As measured, In10Pb6S21 (C2/m, 74 atoms per cell, diffraction) is found to have a conventional cell volume of 1667 Å³.
Rh (fcc, Fm-3m, 4 atoms per cell) was studied experimentally, and its conventional cell volume equals 54.01 Å³.
La7P12Pd17 (C2/m, 72 atoms per cell, diffraction) was studied experimentally, and its conventional cell volume equals 1263 Å³.
Sn (grey, Fd-3m, 8 atoms per cell, 293 K) was studied experimentally, and its conventional cell volume equals 273.4 Å³.
As measured, Ti3AlC2 (P63/mmc, 12 atoms per cell, polycrystal, Rietveld refinement) is found to have a conventional cell volume of 152.6 Å³.
AgAlSe2 (chalcopyrite, I-42d, 16 atoms per cell, 298 K) was studied experimentally, and its conventional cell volume equals 382.2 Å³.
As measured, USnNi (MgAgAs type, F-43m, Z = 4, X-ray diffraction) is found to have a conventional cell volume of 260.3 Å³.
ZrV2 (Fd-3m, 24 atoms per cell, diffraction) was studied experimentally, and its conventional cell volume equals 413.5 Å³.
Tl2N8S7 (Pnma, 68 atoms per cell, diffraction) was studied experimentally, and its conventional cell volume equals 1237 Å³.
As measured, MgO (periclase, Fm-3m, 8 atoms per cell, fully sintered) is found to have a conventional cell volume of 74.09 Å³.
Cd(SbO3)2 (P-31m, 9 atoms per cell, powder XRD) was studied experimentally, and its conventional cell volume equals 114 Å³.
As measured, CaO (Fm-3m, 8 atoms per cell, diffraction) is found to have a conventional cell volume of 110.9 Å³.
As measured, H3C3S2NO (P21/c, 40 atoms per cell, 173 K, diffraction) is found to have a conventional cell volume of 524.5 Å³.
As measured, Rb6C60 (bcc, Im-3, Z = 2) is found to have a conventional cell volume of 1540 Å³.
As measured, NpAs (NaCl type, Fm-3m, Z = 4) is found to have a conventional cell volume of 198.8 Å³.
As measured, FeTe (P4/nmm, 4 atoms per cell, powder X-ray diffraction) is found to have a conventional cell volume of 91.08 Å³.